Computed values

[DFT (PBEsol)] Si4C3Ge (#215), at 3 GPa (remark: without LO-TO splitting): ω_max(Γ) = 664 1/cm
[r2SCAN+rVV10] Bi2MnSe4 (C2/m) (remark: without LO-TO splitting): ω_max(Γ) = 219 1/cm
[HSE06 hybrid DFT] Pd2AuIn (#123) (remark: without LO-TO splitting): ω_max(Γ) = 179 1/cm
[DFT (PBEsol)] VTaGe4 (#12) (remark: without LO-TO splitting): ω_max(Γ) = 252 1/cm
[r2SCAN meta-GGA] Zr4RuCu (#65), +0.5% biaxial strain in the (100) plane (remark: without LO-TO splitting): ω_max(Γ) = 227 1/cm
[DFT (PBEsol)] NbAu4 (#87), -1.6% uniaxial strain along [001] (remark: without LO-TO splitting): ω_max(Γ) = 167 1/cm
[r2SCAN+D3(BJ)] Be2Cl3I (#8) (remark: without LO-TO splitting): ω_max(Γ) = 664 1/cm
[PET-OMAD-S (machine-learned potential)] WTi4C5 (#160) (remark: without LO-TO splitting): ω_max(Γ) = 720 1/cm
[r2SCAN meta-GGA] glaserite-type K3ScV2O8 (remark: without LO-TO splitting): ω_max(Γ) = 969 1/cm
[HSE06 hybrid DFT] hcp Ag, +6.75% shear strain between [0001] and [11-20] (remark: without LO-TO splitting): ω_max(Γ) = 167 1/cm
[PET-OMat-S (machine-learned potential)] PbHg2ZnTe4 (#115) (remark: without LO-TO splitting): ω_max(Γ) = 159 1/cm
[PET-OMAD-S (machine-learned potential)] HgO (#160), on the lattice of CdO (remark: without LO-TO splitting): ω_max(Γ) = 395 1/cm
[PET-OMat-S (machine-learned potential)] Cu2InGaTe4 (#121) (remark: without LO-TO splitting): ω_max(Γ) = 201 1/cm
[HSE06 hybrid DFT] Ti2WAl5 (#25) (remark: without LO-TO splitting): ω_max(Γ) = 369 1/cm
[r2SCAN meta-GGA] NaGaSiO4 (#173) (remark: without LO-TO splitting): ω_max(Γ) = 1030 1/cm
[PET-OMAD-S (machine-learned potential)] Ga2AsSb (#156) (remark: without LO-TO splitting): ω_max(Γ) = 244 1/cm
[GFN1-xTB (tight binding)] c-TiS2, -0.75% biaxial strain in the (110) plane (remark: without LO-TO splitting): ω_max(Γ) = 337 1/cm
[r2SCAN meta-GGA] BaCdSe2O6 (#148) (remark: without LO-TO splitting): ω_max(Γ) = 797 1/cm
[PET-MAD-S 1.6+D3(BJ) (machine-learned potential)] BSe (R-3m), -0.8% biaxial strain in the (0001) plane (remark: without LO-TO splitting): ω_max(Γ) = 1014 1/cm
[DFT (PBEsol)] YAgSe2 (#25) (remark: without LO-TO splitting): ω_max(Γ) = 215 1/cm
[r2SCAN+U] Li4FeSbO6 (#5) (remark: without LO-TO splitting): ω_max(Γ) = 649 1/cm
[r2SCAN meta-GGA] Zr2Sn (#65) (remark: without LO-TO splitting): ω_max(Γ) = 214 1/cm
[r2SCAN+U] BiMnSbO6 (#163) (remark: without LO-TO splitting): ω_max(Γ) = 690 1/cm
[DFT (PBEsol)] Cs2Na2CdP2 (R-3m) (remark: without LO-TO splitting): ω_max(Γ) = 355 1/cm
[r2SCAN meta-GGA] high-temperature clinoenstatite (MgSiO3) (remark: without LO-TO splitting): ω_max(Γ) = 1077 1/cm; vs experiment: MgSiO3 (R-3): highest zone-centre phonon = 802 cm⁻¹ (powder, 293 K, Raman spectroscopy)
[r2SCAN meta-GGA] NbS2 (#88) (remark: without LO-TO splitting): ω_max(Γ) = 454 1/cm; vs experiment: NbS2 (3-layer polytype, R3m): highest zone-centre phonon = 450 cm⁻¹ (Raman spectroscopy)
[r2SCAN meta-GGA] Mg4In2N (I41/amd) (remark: without LO-TO splitting): ω_max(Γ) = 527 1/cm
[HSE06 hybrid DFT] Ca4N2HCl (#166) (remark: without LO-TO splitting): ω_max(Γ) = 829 1/cm
[r2SCAN+U] Ca2Mo3O8 (#186) (remark: without LO-TO splitting): ω_max(Γ) = 661 1/cm
[rev-vdW-DF2] AsSeBr (#160) (remark: without LO-TO splitting): ω_max(Γ) = 257 1/cm
[HSE06 hybrid DFT] ScAgPdIn (#216) (remark: without LO-TO splitting): ω_max(Γ) = 205 1/cm